DFT results

formula  symmetry  case  method  remark  theoretical VBM–CBM gap [eV]  measured
MnO2  P63mc  -  HSE  -  3.3  MnO2 (P42/mnm): band gap 0.26 eV (powder)
CsSnI3  Pnma  geometry: r2SCAN-rVV10  G0W0@PBE  it relaxed far from the starting structure  1.4  -